- Bi$_2$O$_2$Se (bismuth oxyselenide) in I4/mmm: r2SCAN with independent particles and HSE06's gap polarization-dependent absorption edge shift 0.21 eV, independent-particle electronic dielectric constant 10.11, maximum theoretical power conversion efficiency (PCE) of a solar absorber layer 500 nm thick 7.7 %, α(589 nm) 0.00 per μm [observed: electronic permittivity 13.3 (single crystal, in the basal plane, infrared reflectivity fit)]